{"compound": "Am(NO3)(SO4)·3H2O", "space_group": "P21/m", "method": "r2SCAN+rVV10", "mean atomic volume [Å³ per atom]": 9.9}
{"compound": "15R-SiC", "space_group": "R3m", "system": "+0.8% uniaxial strain along [1-100]", "method": "MEAM (force field)", "mean atomic volume [Å³ per atom]": 10.4, "measured": "unstrained SiC (P3m1): volume = 10.34 Å³/atom (diffraction)"}
{"compound": "Ag3RuBr7", "space_group": "No. 8", "method": "r2SCAN+rVV10", "mean atomic volume [Å³ per atom]": 26.3}
{"compound": "NbMo3S8", "space_group": "Imm2", "method": "r2SCAN+D3(BJ)", "mean atomic volume [Å³ per atom]": 18.2}